Computed values

- trigonal LuScSe2 [No. 164]: GGA-PBEsol E_form -1.68 eV per atom
- HfV2O6 [C2/m]: HSE E_form -2.93 eV per atom
- cubic AgGe4As3 [No. 215]: r²SCAN E_form 0.17 eV per atom
- Mg3BeSTe3 [R3m]: r²SCAN E_form -0.99 eV per atom
- FeIr3 [I4/mmm]: r²SCAN E_form -0.10 eV per atom
- monoclinic C4BiSbO6 [No. 8]: MACE-MPA-0+D3(BJ) (machine-learned potential) E_form -0.98 eV per atom
- NbAu6Ni [P4/mmm]: vdW-DF2 E_form 0.14 eV per atom
- orthorhombic Ca3Hf2ZrO9 [No. 65]: SevenNet-l3i5 (machine-learned potential) E_form -3.19 eV per atom
- monoclinic Tc2SbO6 [No. 15]: r²SCAN E_form -1.57 eV per atom
- Sr3TeO4I2 [Amm2]: r²SCAN E_form -2.33 eV per atom
- hexagonal Nb4InSnC2 [No. 187]: GAM E_form -0.22 eV per atom
- Y5Sn3 [P63/mcm]: rev-vdW-DF2 E_form -0.82 eV per atom; vs experiment: formation enthalpy = -582.4 kJ/mol (calorimetry)
- tetragonal Pt12FeNi2 [No. 87]: SevenNet-0 (machine-learned potential) E_form -0.03 eV per atom
- Ba3Ag2Sn2 [C2/m]: r²SCAN E_form -0.56 eV per atom
- monoclinic CuNiO2 [No. 12]: r²SCAN+U+rVV10 E_form -1.01 eV per atom
- monoclinic Pt6AsS11 [No. 10]: r²SCAN E_form -0.43 eV per atom
- monoclinic Fe2Te3Se [No. 6]: r²SCAN+rVV10 E_form -0.13 eV per atom
- cubic ReBe3 [No. 221]: GGA-PBEsol E_form -0.14 eV per atom
- trigonal LiTlBaMgCrO4(AsO4)(PO4) [No. 147]: r²SCAN E_form -2.12 eV per atom
- tetragonal AuCuIn2Te4 [No. 82]: r²SCAN E_form -0.33 eV per atom
- monoclinic Cs4ThO4 [No. 12]: r²SCAN+rVV10 E_form -2.26 eV per atom
- orthorhombic GdScS3 [No. 62]: rVV10 E_form -2.11 eV per atom
- monoclinic FrAg2CuTe2 [No. 12]: r²SCAN (remark: doubtful: it relaxed to a cell whose proportions differ from the given one's by over 8%) E_form -0.39 eV per atom
- trigonal YNi2P2 [No. 164]: PET-OMat-S (machine-learned potential) E_form -0.96 eV per atom